Computed values

scheelite-type CaO4W, substitutional N on the O site by r²SCAN with HSE06 band edges -> (3+/2+) CTL above the VBM 0.83 eV, (3+/2+) CTL below the CBM 4.86 eV, (2+/+) CTL above the VBM 1.52 eV, (2+/+) CTL below the CBM 4.16 eV, (+/0) CTL above the VBM 1.72 eV, (+/0) CTL below the CBM 3.96 eV
Ba4SSe2Te (Imma, No. 74) by r²SCAN+rVV10 -> number of electrons in occupied 4p states per Se atom 5.5, mean energy of the filled selenium 4p states measured from the valence band edge -1.01 eV, number of electrons in occupied 3p states per S atom 5.5, mean energy of the filled sulfur 3p states measured from the valence band edge -1.00 eV
C12H30O24Sm2 (P-1, No. 2) by HSE06 (remark: 4f levels left out) -> calculated VBM–CBM gap 4.51 eV
MoRuZr2 (P4/mmm, No. 123) by r²SCAN -> plasma frequency 6.48 eV, square root of the mean-square Fermi velocity 6.17 ×10⁵ m/s, ρ·λ 7.54 ×10⁻¹⁶ Ω m², minimum unscreened plasma frequency 6.13 eV, largest intraband plasma frequency 6.65 eV, best-axis ρλ 6.99 ×10⁻¹⁶ Ω m²
C28H18N4O2 (P-1, No. 2) by r²SCAN+rVV10 -> number of electrons in occupied 2p states per N atom 3.5, mean energy of the filled nitrogen 2p states measured from the valence band edge -3.90 eV
Pd2Si2Y (I4/mmm, No. 139) by r²SCAN -> Re(ε) at 633 nm -5.7, imaginary dielectric function ε2(633 nm) 12
EuPtH6 (R-3m) by r²SCAN -> size of the H NMR quadrupolar coupling CQ 0.086 MHz, highest-frequency H NQR line 0.069 MHz
La5Si3 (I4/mcm, No. 140) by revPBE -> average volume per atom 28.6 Å³ per atom; vs experimental value: volume = 28.05 Å³/atom (diffraction)